DFT results

MACE-MPA-0 (machine-learned potential) gives Ba2HfTaO6 [P4/mmm] a frequency of the lowest Γ-point optical mode (negative values denote imaginary frequencies) of 75.76 cm^-1.
AM05 predicts that Cd2Zn3S3Se2 [R3m] has a cell volume per atom of 23.2 Å3/atom.
r2SCAN predicts that Na4MgTeO6 [C2] has a cell volume per atom of 11.4 Å3/atom.
HSE06 + SOC gives electrons in Bi3SbS6 [P21/m] a Seebeck coefficient at 900 K and a carrier concentration of 1e+18 cm⁻³ of -578 μV K⁻¹, a Seebeck coefficient at 900 K and a carrier concentration of 1e+19 cm⁻³ of -389 μV K⁻¹, a Seebeck coefficient at 900 K and a carrier concentration of 1e+20 cm⁻³ of -198 μV K⁻¹ and a Seebeck coefficient at 900 K and a carrier concentration of 1e+21 cm⁻³ of -62 μV K⁻¹.
r2SCAN gives tetragonal Ba3Sr4Ag [P4/mmm, #123] a formation energy per atom of -0.06 eV/atom.
HSE06 + SOC predicts that rhombohedral Sb2Se2S [R-3m, #166] has a S (undoped, τ ∝ 1/DOS, 300 K) of -121 μV K⁻¹, a S (undoped, τ ∝ 1/DOS, 600 K) of -82 μV K⁻¹ and a S (undoped, τ ∝ 1/DOS, 900 K) of -74 μV K⁻¹.
rev-vdW-DF2 gives trigonal Pr2GeBr2 [P-3m1, #164] a computed energy gap of 0.00 eV.
r2SCAN gives tetragonal Ba2RuO5 [I4mm, #107] a shortest Ru–O bond length of 1.69 angstrom and a shortest Ba–O bond length of 2.74 angstrom.
G₀W₀@PBEsol gives tetragonal PtCuGa4 [P4/mmm, #123] (start: PBEsol) an electron lifetime at 2 eV (G0W0 on PBEsol) of 13.2 fs, a hot-electron inelastic scattering length at 2 eV by G0W0 starting from PBEsol of 12.5 nm, an inelastic lifetime τ of 2 eV holes from PBEsol-based G0W0 of 9.4 fs, a hole IMFP at 2 eV from PBEsol-based G0W0 of 7.5 nm and a hot-electron inelastic scattering length at 5 eV by G0W0 starting from PBEsol of 3.1 nm.
PET-OMat-S (machine-learned potential) gives trigonal GaBNAs [P3m1, #156] a largest normal-mode wavenumber at the simulation cell's Brillouin-zone center of 854.5 cm^-1.
r2SCAN + SOC gives W2Co [I4/mcm] a magnetocrystalline anisotropy constant of 1.39 MJ/m³ and a MCA energy of 0.36 meV per magnetic atom.
When K3(CO3)F (R-3c) is measured, the volume is 16.27 Å³/atom (diffraction). r2SCAN gives rhombohedral K3(CO3)F [R-3c, #167] a cell volume per atom of 16.0 Å3/atom.
DD-RSH-CAM predicts that alpha-KrF2 [I4/mmm, #139] has a computed energy gap of 9.03 eV.
a fit to the RPA's screening (on r2SCAN's bands) predicts that triclinic C6H5O4N3 [P-1, #2] has an inverse screening length μ of 1.30 Å⁻¹.
PBEsol predicts that Cd3SnSeTe3 [R3m] (on the lattice of Cd3ZnSeTe3) has a frequency of the lowest Γ-point optical mode (negative values denote imaginary frequencies) of -31.74 cm^-1.
PET-OMAD-S (machine-learned potential) predicts that orthorhombic Au2CdGeSe2Te2 [Fmm2, #42] has a frequency of the lowest Γ-point optical mode (negative values denote imaginary frequencies) of 16.80 cm^-1.
HSE06 + SOC gives free holes in orthorhombic ZnP2 [Pna21, #33] a Seebeck coefficient at 900 K and a carrier concentration of 1e+18 cm⁻³ of 771 μV K⁻¹, a Seebeck coefficient at 900 K and a carrier concentration of 1e+19 cm⁻³ of 572 μV K⁻¹, a Seebeck coefficient at 900 K and a carrier concentration of 1e+20 cm⁻³ of 376 μV K⁻¹ and a Seebeck coefficient at 900 K and a carrier concentration of 1e+21 cm⁻³ of 194 μV K⁻¹.
LDA predicts that trigonal Cu3PtNi2 [P3m1, #156] (remark: doubtful: it includes the strain energy of another functional's geometry) has a formation energy per atom of 0.03 eV/atom.
r2SCAN+rVV10 gives R-3m Bi(01-12) on Pnnm FeP2(010) a smallest cross-interface atomic separation of 2.72 angstrom and a potential step due to the interface dipole of -1.19 eV.
r2SCAN gives hexagonal Ba2Sr3Ga5Sn [P-6m2, #187] a density of states at the Fermi level with spin-orbit coupling of 0.20 per eV per atom.
r2SCAN gives rhombohedral Ca3Sc2(SeO3)6 [R-3c, #167] (at 300 K) a cubic-to-harmonic force ratio in percent at classical thermal displacements of 16, a percentage share of four-phonon interactions in the scattering of heat-conducting phonons of 6 and an off-diagonal contribution to lattice thermal conductivity in percent of 25.
r2SCAN+rVV10 gives cubic Pb(110)/orthorhombic FeAl3Si2(001), lattice match 4 a separation work of 1.53 J/m2, a smallest cross-interface atomic separation of 2.79 angstrom and a contact potential difference (CPD) of -0.795 eV.
r2SCAN predicts that monoclinic ZrO2 [P21/c] (+3% shear strain between [010] and [100]) has a conduction-band effective mass of 1.57 mₑ.
Measurements on BaTiO3 (P4mm) find a density of 5.9 g/cm³ (single crystal, given as specific gravity). r2SCAN predicts that rhombohedral BaTiO3 has a crystallographic density D_x of 5.94 g/cc, an E_hull (compound itself excluded from the hull) of -41 meV atom⁻¹ and a cohesion energy of 6.46 eV/atom.
r2SCAN with HSE06 band edges predicts that Co incorporated on the Sn sublattice (CoSn) in monoclinic BaSn2O3 [C2/c, #15] (remark: further charges may be stable) has an unpaired electron number in the q = 0 state of 3 and an unpaired electron number in the q = -1 state of 2.
r2SCAN predicts that rhombohedral NiAuS2 [R-3m, #166] has a main component V_zz of the EFG tensor at Ni of 2.23 ×10²¹ V/m², an asymmetry parameter η of the Ni EFG tensor of 0.00, a size of the Ni NMR quadrupolar coupling C_Q of 8.74 MHz, a highest pure quadrupole resonance frequency of nickel of 4.37 MHz, a main component V_zz of the EFG tensor at S of 1.59 ×10²¹ V/m² and an asymmetry parameter η of the S EFG tensor of 0.00.
vdW-DF-cx predicts that sylvanite (AgAuTe4) has an effective isotropic shear modulus μ of 23.6 GPa, an orientation-averaged Young's modulus of 59.3 GPa, a Poisson's ratio of a randomly oriented polycrystal of 0.257, an elastic modulus C11 of 67.3 GPa, an elastic modulus C12 of 33.6 GPa and an elastic modulus C13 of 23.9 GPa.
r2SCAN gives ErNi3Al9 [R32] a formation energy per atom of -0.56 eV/atom.
r2SCAN predicts that FeNiPtCu [I-4m2] has a main component V_zz of the EFG tensor at Cu of -1.45 ×10²¹ V/m², an asymmetry parameter η of the Cu EFG tensor of 0.00, a size of the Cu NMR quadrupolar coupling C_Q of 7.71 MHz and a highest pure quadrupole resonance frequency of copper of 3.85 MHz.
HSE06 predicts that orthorhombic GaTeS [Cmcm, #63] (at 4.5 GPa) (remark: without LO-TO splitting) has a top zone-centre optical mode of 305 cm^-1.
DD-RSH-CAM gives S incorporated on the O sublattice (SO) in α-PbO2-type SnO2 (remark: further charges may be stable) a charge-state transition level (4+/2+) referenced to the VBM of 2.39 eV, a charge-state transition level (4+/2+) under the CBM of 1.92 eV, a charge-state transition level (2+/0) referenced to the VBM of 2.84 eV and a charge-state transition level (2+/0) under the CBM of 1.47 eV.
r2SCAN predicts that orthorhombic Ca3Sn2O7 [Cmc21, #36] has a Kurtz–Perry effective second-harmonic generation coefficient d_KP of 0.33 pm/V, a largest second-harmonic generation d coefficient for all-parallel polarisations of 0.49 pm/V and a Miller's delta of 0.016 pm/V.